Computed values

r2SCAN meta-GGA gives tetragonal Ir2LaV2 [I4/mmm, no. 139] a wavelength at the reflectance minimum of 440 nm and a reflectance at the dip of 42 %. r2SCAN meta-GGA predicts that Ta4Cu2N [Fd-3m] has a color coordinate L* of 78, an a* (CIELAB colour) of 4, a b* of 6 and a CIE 1976 a,b chroma of 7. r2SCAN + SOC gives n-type carriers in orthorhombic C8H4N4O2Pb [C222_1, no. 20] (remark: The electrons are so heavy that they may hop rather than move in bands, which the calculation assumes) a Seebeck coefficient at 300 K and a carrier concentration of 1e+18 cm⁻³ of -717 μV/K, a Seebeck coefficient at 300 K and a carrier concentration of 1e+19 cm⁻³ of -519 μV/K, a Seebeck coefficient at 300 K and a carrier concentration of 1e+20 cm⁻³ of -320 μV/K and a Seebeck coefficient at 300 K and a carrier concentration of 1e+21 cm⁻³ of -120 μV/K. r2SCAN meta-GGA gives the (103) surface of Sr3Ga2O6 [I4/mmm] (ending in O over Sr, from the bulk band edges) a valence band maximum below the vacuum level of 5.27 eV. HSE06 hybrid DFT predicts that monoclinic Ag2AuCl6Rb3 [C2/m, no. 12] has a wavenumber of the lowest-lying optical phonon at the Brillouin zone centre (negative if imaginary) of 21.65 1/cm. r2SCAN+rVV10 gives R-3m RbErS2(0001) on a R-3m Bi2Se3(0001) substrate a work of separation (WoS) of 0.30 J/m^2, a shortest interatomic distance across the interface of 3.66 Å and an interfacial dipole energy of -2.58 eV. r2SCAN+rVV10 gives orthorhombic B5Ir3W2 [Imm2, no. 44] an enthalpy of formation of -0.38 eV atom⁻¹. HSE06 + SOC predicts that Zn0.6875Mg0.3125S0.625Te0.375/Zn0.4375Cd0.5625S on GaAs(001) has a band offset CBM(Zn0.4375Cd0.5625S) − CBM(Zn0.6875Mg0.3125S0.625Te0.375) of -0.713 eV, a band offset VBM(Zn0.6875Mg0.3125S0.625Te0.375) − VBM(Zn0.4375Cd0.5625S) of 1.069 eV, a calculated E_g(Zn0.6875Mg0.3125S0.625Te0.375) of 2.154 eV and a calculated E_g(Zn0.4375Cd0.5625S) of 2.510 eV. r2SCAN+rVV10 predicts that non-crystalline 57.5Al2O3–42.5ZrO2 (mol%) (remark: a learned potential made the glass; this method failed its lab check; its conductivities tend to be low) has a thermal conductivity at 300 K from Allen-Feldman theory of 1.26 W/(m·K) and an α(300 K) of 0.499 mm²/s. r2SCAN+rVV10 predicts that KPrS2 [R-3m] (at 300 K) has a phonon thermal conductivity (κ_ph) of 4.4 W/(m·K), a lattice thermal conductivity κ_pure of isotopically pure material of 4.4 W/(m·K), a lattice thermal conductivity at a grain size of 100 nm of 3.2 W/(m·K), a phononic thermal diffusivity of 3.1 mm²/s, a constant-volume heat capacity of 1.40 MJ/(m³ K) and a heat-capacity-weighted relative anharmonic linewidth (% of phonon frequency) of 1.5. r2SCAN meta-GGA predicts that Ti4ZnGa3 [Fmmm] has a V_zz at the Ti nucleus of 3.21 ×10²¹ V/m², a titanium electric field gradient (EFG) asymmetry parameter of 0.01, a magnitude of the Ti quadrupole coupling constant of 19.2 MHz, a frequency of the uppermost Ti NQR line of 4.10 MHz, a V_zz at the Zn nucleus of -5.01 ×10²¹ V/m² and a zinc electric field gradient (EFG) asymmetry parameter of 0.02. r2SCAN meta-GGA gives rhombohedral C3Ga2Hf5 [R-3m, no. 166] an enthalpy of formation of -0.91 eV atom⁻¹. r2SCAN+rVV10 predicts that orthorhombic LiPaSe4Ti [Imma, no. 74] has a magnitude of the Ti quadrupole coupling constant of 19.1 MHz and a frequency of the uppermost Ti NQR line of 3.91 MHz. r2SCAN+rVV10 with HSE06 band edges gives a Cmcm CaPtO3(110)/C222_1 Y3TaO7(100) stack, coincidence cell 2 a band offset VBM(CaPtO3) − VBM(Y3TaO7) of 0.711 eV and a band offset CBM(CaPtO3) − CBM(Y3TaO7) of -1.25 eV. r2SCAN+rVV10 predicts that I4/mmm Sr2TiO4(110) on a P-3m1 CaZn2As2(10-11) substrate has a work of separation (WoS) of 0.646 J/m^2, a shortest interatomic distance across the interface of 1.98 Å and an interfacial dipole energy of -0.809 eV. r2SCAN meta-GGA gives zinc-blende BP a density ρ of 2.97 g/cc, a formation energy with respect to competing phases of -294 meV per atom and an E_coh of 5.27 eV atom⁻¹. As measured, BP (F-43m) has a density of 2.97 g/cm³ (cubic) and a cohesive energy of 5.14 eV per atom (with the zero-point energy taken out).